spinel ZnFe2O4 (Fd-3m): theory against experiment

### Mean speed of sound
| source | value | notes |
|---|---|---|
| r²SCAN+U | 4.21 km/s | calculated |
| measured | 4.192 km/s | Hill average of ultrasonic elastic constants of Li et al. |
| measured | 3.845 km/s | single crystal, Hill average of ultrasonic elastic constants of Watanabe et al. |

### Bulk modulus
| source | value | notes |
|---|---|---|
| revPBE | 146 GPa | calculated |
| r²SCAN0 | 201 GPa | calculated |
| HSE06+D3 | 193 GPa | calculated |
| PBE+U | 159 GPa | calculated |
| BLYP | 144 GPa | calculated |
| r²SCAN+D3 | 186 GPa | calculated |
| r²SCAN | 183 GPa | calculated |
| PBE+D3 | 160 GPa | calculated |
| r²SCAN+U | 184 GPa | calculated |
| revPBE+D3 | 157 GPa | calculated |
| PBE0 | 187 GPa | calculated |
| HSE | 186 GPa | calculated |
| RPBE | 143 GPa | calculated |
| GGA-PBE | 155 GPa | calculated |
| measured | 178 GPa | franklinite, isothermal, third-order Birch-Murnaghan, K' = 4.6 |

### Volume
| source | value | notes |
|---|---|---|
| HSEsol | 10.47 Å³/atom | calculated |
| r²SCAN+U, at 300 K with vibrations | 10.88 Å³/atom | calculated |
| GGA-PBE | 10.94 Å³/atom | calculated |
| HSE | 10.75 Å³/atom | calculated |
| vdW-DF2 | 11.54 Å³/atom | calculated |
| GGA-PBEsol | 9.38 Å³/atom | calculated |
| BLYP | 11.29 Å³/atom | calculated |
| RPBE | 11.32 Å³/atom | calculated |
| PBE+U | 11.12 Å³/atom | calculated |
| BEEF-vdW | 11.15 Å³/atom | calculated |
| LAK | 11.01 Å³/atom | calculated |
| PET-OMATPES (a learned potential that was trained on r²SCAN), at its own relaxed structure and not DFT's | 10.72 Å³/atom | calculated |
| PBE+D3 | 10.75 Å³/atom | calculated |
| r²SCAN | 10.67 Å³/atom | calculated |
| measured | 10.74 Å³/atom | diffraction |